trigonal Rh4IrPt7 (P-3m1, No. 164) | r2SCAN | computed bandgap energy: 0.00 eV
tetragonal CdBe3Te4 (I-42m, No. 121) | HSE06 | computed bandgap energy: 2.73 eV
monoclinic Sr2ZnMoO6 (C2/m, No. 12) | HSE06 | computed bandgap energy: 3.62 eV; vs lab value: Sr2ZnMoO6 (I4/m): band gap = 2.7 eV (powder, diffuse reflectance)
triclinic SnP2O3Cl8 (P-1, No. 2) | HSE06 | computed bandgap energy: 4.75 eV
monoclinic TlFe2PdBr8 (Cm, No. 8) | HSE06 | computed bandgap energy: 1.46 eV
tetragonal CuAlTe2 (I-42d, No. 122) | HSE12s | computed bandgap energy: 2.35 eV; vs lab value: band gap = 2.06 eV
PtSbTe (Pmn21) | HISS | computed bandgap energy: 0.00 eV
YCrxMn1−xO3 (x = 0.75) (Pnma, No. 62), randomly mixed alloy | HSE06 | computed bandgap energy: 2.79 eV